First-principles data

Compound & Space group & System & Theory & Remark & Result & observed \\
\hline
LaAg5Al2 & Immm & - & r²SCAN & - & quadrupole coupling size (Al) 5.43 MHz; highest NQR line (Al) 1.49 MHz & - \\
Cu2MgGeTe4 & I-42m & at 300 K & r2SCAN+rVV10 & - & frequency below which heat is carried (50%) 30 cm-1; frequency below which heat is carried (90%) 71 cm-1 & - \\
glassy Al–O (40 at.% Al and 60 at.% O) & - & silicon substituting for oxygen (Si_O), mean over sites & HSE06 & this method failed its lab check; a learned potential made the glass & transition level above valence band (+2/+1) 3.82 eV; transition level below conduction band (+2/+1) 1.64 eV; transition level above valence band (+1/0) 3.54 eV; transition level below conduction band (+1/0) 1.92 eV; transition level above valence band (0/-1) 5.11 eV; transition level below conduction band (0/-1) 0.36 eV & - \\
RbSr₂OsO₅ & Immm, #71 & - & r2SCAN shifted to the HSE06 gap & - & refractive index at long wavelengths 2.15; electronic permittivity 4.64; refractive index at 589 nm 2.35; birefringence at long wavelengths 0.337; birefringence at 589 nm 0.643; onset of direct absorption at 1 per μm 2.68 eV & - \\
Er(OH)₂Cl & P2₁/m, #11 & (001) surface, outermost layer Cl, subsurface H & r2SCAN+rVV10 & - & surface energy 0.42 J/m² & - \\
LaScAu₄In₂ & R3̄m, #166 & - & r²SCAN & - & electrons per atom (filled shells, Au 5d) 9.6; band centre from the Fermi level (filled shells, Au 5d) -4.89 eV; electrons per atom (filled shells, In 5s) 1.3; band centre from the Fermi level (filled shells, In 5s) -5.84 eV; electrons per atom (filled shells, In 5p) 2.4; band centre from the Fermi level (filled shells, In 5p) -3.04 eV & - \\
Ga₃Al₂N₄P & R3m, #160 & -1% biaxial strain in the (10-10) plane & v2-sregTM & - & density of states within about 0.2 eV of the Fermi level 0.068 states/eV per atom & - \\
Pd2Pt3B2 & C2/m & - & r²SCAN & - & mean Bader charge (Pd) 0.02 e; mean Bader charge (Pt) -0.30 e; mean Bader charge (B) 0.43 e & - \\
Zn(OH)₂·H₂O & P1, #1 & - & PBEsol & - & density 2.62 g/cm³; energy above competing phases 47 meV/atom & - \\
Ca₃InAs₂N & Immm, #71 & - & r2SCAN + spin-orbit coupling & The undoped crystal's own electrons and holes change the coefficient by 10 μV/K or more up to 10¹⁹ per cm³ at 300 K, up to 10²⁰ at 600 K and up to 10²⁰ at 900 K, and the second set's often at heavier doping and lower temperature too. Those values, of which some even have their sign reversed, hang on the gap, and on giving electrons and holes the same relaxation time. r2SCAN usually makes a gap too narrow. HSE06 gives these bands a gap of 0.02 eV & undoped conductivity over relaxation time (a, 300 K) 0.37 ×10¹⁸ per Ω m s; undoped conductivity over relaxation time (a, 600 K) 1.4 ×10¹⁸ per Ω m s; undoped conductivity over relaxation time (a, 900 K) 3.5 ×10¹⁸ per Ω m s; undoped conductivity over relaxation time (b, 300 K) 1.4 ×10¹⁸ per Ω m s; undoped conductivity over relaxation time (b, 600 K) 3.8 ×10¹⁸ per Ω m s; undoped conductivity over relaxation time (b, 900 K) 7.1 ×10¹⁸ per Ω m s & - \\
VW₂ & I4/mmm, #139 & - & r²SCAN & - & unscreened plasma energy of free electrons 6.87 eV; least unscreened plasma energy over polarisations 6.69 eV; lowest plasmon 15.79 eV; plasmonic quality −ε1/ε2 at 633 nm 0.04; sunlight absorbed by an opaque piece 36 %; daylight through a 10 nm film 19 % & - \\
ZnInGaTe₂Se₂ & C2, #5 & electrons & r2SCAN + spin-orbit coupling & - & highest power factor over relaxation time (300 K) 3.5 ×10¹⁰ W/(m K² s); highest power factor over relaxation time (600 K) 9.7 ×10¹⁰ W/(m K² s); highest power factor over relaxation time (900 K) 21 ×10¹⁰ W/(m K² s) & - \\
Sc₅MgAg₆ & Immm, #71 & - & r²SCAN & - & mean Bader charge (Sc) 1.55 e; mean Bader charge (Mg) 1.52 e; mean Bader charge (Ag) -1.54 e & - \\
MnPd₃O₆ & Cmmm, #65 & - & r2SCAN+U & - & formation energy -0.97 eV per atom & - \\
K₂Pd(OH)₆ & R3̄, #148 & - & r²SCAN & - & mean electron effective mass 1.20 electron masses & - \\
ScZn₂Ga & P4/mmm, #123 & neutral missing gallium atom (v_Ga), 32-atom cell & HSEsol & - & density of states within about 0.4 eV of the Fermi level 0.438 states/eV per atom & - \\
Mg₂YAu & F4̄3m, #216 & calcium substituting for yttrium (Ca_Y), 1 in 8 & r²SCAN & - & lattice constant a 6.997 Å; mean distance from the doped site to its 8 nearest neighbours 3.058 Å; change in volume per atom 0.678 % & - \\
BaSbO3 & C2/m & - & HSE06 & - & calculated least direct gap 2.71 eV; calculated band gap with spin-orbit coupling 1.49 eV; calculated least direct gap with spin-orbit coupling 2.70 eV & BaSbO3 (breathing-distorted cubic perovskite, Fm-3m): smallest direct gap = 2.54 eV (powder, 300 K, diffuse reflectance spectroscopy) \\
YMgAgZn & F4̄3m, #216 & - & r²SCAN & - & states at the Fermi level per eV per atom of its element (Y 4d) 1.06; states at the Fermi level per eV per atom of its element (Ag 4d) 0.052; states at the Fermi level per eV per atom of its element (Zn 3d) 0.009 & - \\
Sn2OF2 & P42/nmc & - & r²SCAN & - & energy above hull 86 meV/atom; cohesive energy 4.15 eV/atom; density 5.61 g/cm³; formation energy with spin-orbit coupling -1.909 eV/atom & Sn2OF2 (C2/m): density = 5.11 g/cm³ (single crystal, measured density) \\
garnet-type Ca₃Zn₃Te₂O₁₂ & - & nitrogen substituting for oxygen (N_O) & r2SCAN with HSE06 band edges & - & zero phonon line (hole capture at charge -1) 2.64 eV; relaxation energy (hole capture at charge -1) 0.99 eV; mean phonon energy (hole capture at charge -1) 54 meV; lower bound on the Huang Rhys factor (hole capture at charge -1) 18.3; classical barrier to nonradiative capture (hole capture at charge -1) 0.68 eV; emission peak if radiative (hole capture at charge -1) 1.65 eV & - \\
glassy Al–N–O (42.9 at.% Al, 14.3 at.% N and 42.9 at.% O) & - & europium substituting for aluminum (Eu_Al), mean over sites & HSE06 & this method failed its lab check in oxides; a learned potential made the glass; the carrier often lies away from the defect & transition level above valence band (+1/0) 0.87 eV; transition level below conduction band (+1/0) 3.70 eV & - \\
La₅Pb₃C & P6₃/mcm, #193 & - & r²SCAN & - & band centre from the Fermi level (filled shells, Pb 6p) -1.36 eV; electrons per atom (filled shells, C 2p) 3.1; band centre from the Fermi level (filled shells, C 2p) -1.53 eV & - \\
Na₄InBr₅ & I4/m, #87 & - & r2SCAN+rVV10 & - & mean electron effective mass 0.43 electron masses & - \\
ZnSe & R3m, #160 & - & r²SCAN & - & formation energy -0.85 eV per atom & ZnSe (F-43m): formation enthalpy = -163 kJ/mol (298 K) \\
CsCr₃F₉ & P6/mmm, #191 & - & r2SCAN+U & - & formation energy -3.02 eV per atom & - \\
SrMg₃SiN₄ & I4₁/a, #88 & - & rev-vdW-DF2 & - & volume 12.6 Å³ per atom & volume = 12.40 Å³/atom (293 K, diffraction) \\
Fr2RbCeCl6 & Fm-3m & - & r2SCAN+U & - & sizes of spin moments (with spin-orbit coupling, Ce) 0.98 μB; net spin moment (with spin-orbit coupling) 0.99 μB per formula unit & - \\
YAl₅ & P6₃22, #182 & - & r²SCAN & - & electrons per atom (filled shells, Y 4d) 2.4; band centre from the Fermi level (filled shells, Y 4d) -2.28 eV; electrons per atom (filled shells, Al 3p) 2.1; band centre from the Fermi level (filled shells, Al 3p) -3.80 eV & - \\
TlMnCrI₆ & P312, #149 & - & r2SCAN+U+rVV10 shifted to the HSE06 gap & - & calculated onset above band gap 0.27 eV; onset of direct absorption at 10 per μm 1.94 eV; direct absorption at 589 nm 5.4 per μm; efficiency of an ideal solar cell 0.5 μm thick by direct absorption 24.9 % & - \\
YIn₂AlS₆ & C2/c, #15 & - & r2SCAN+rVV10 & - & vibrational free energy (50 K) 39 meV/atom; vibrational free energy (100 K) 35 meV/atom; vibrational free energy (200 K) 19 meV/atom; vibrational free energy (298 K) -8 meV/atom; vibrational free energy (600 K) -132 meV/atom; vibrational free energy (1000 K) -354 meV/atom & - \\
Zr₂MnFe₃ & P6₃/mmc, #194 & (101̄2) surface & r²SCAN & - & work function 3.48 eV & - \\